DFT results

Ba2V2O7 [P-1] was studied in r2SCAN, where its elastic constant C45 equals -3.2 GPa, its elastic constant C46 equals -2.7 GPa and its elastic constant C56 equals 0.7 GPa.
CaLa2SnO6 [R-3] was studied in r2SCAN, where its per-axis rms displacement of Ca atoms from equilibrium at 0 K equals 0.043 Å, its per-axis rms displacement of La atoms from equilibrium at 0 K equals 0.037 Å, its per-axis rms displacement of Sn atoms from equilibrium at 0 K equals 0.030 Å and its per-axis rms displacement of O atoms from equilibrium at 0 K equals 0.063 Å.
Within DD-r2SCANH, GeSe2 [I-42d] is found to have a theoretical bandgap energy of 2.86 eV. Measurements on GeSe2 (P21/c) find a band gap of 2.74 eV (at an unstated temperature).
CTa3 [Pmmn] was studied in r2SCAN, where its free-carrier plasma frequency equals 3.87 eV, its rms Fermi velocity ⟨v_F²⟩^(1/2) equals 4.89 ×10⁵ m/s, its ρ·λ equals 16.9 ×10⁻¹⁶ Ω m², its smallest principal plasma frequency equals 2.86 eV, its maximum Drude plasma frequency equals 4.94 eV and its product of resistivity and electron mean free path along the most favourable axis equals 10.7 ×10⁻¹⁶ Ω m².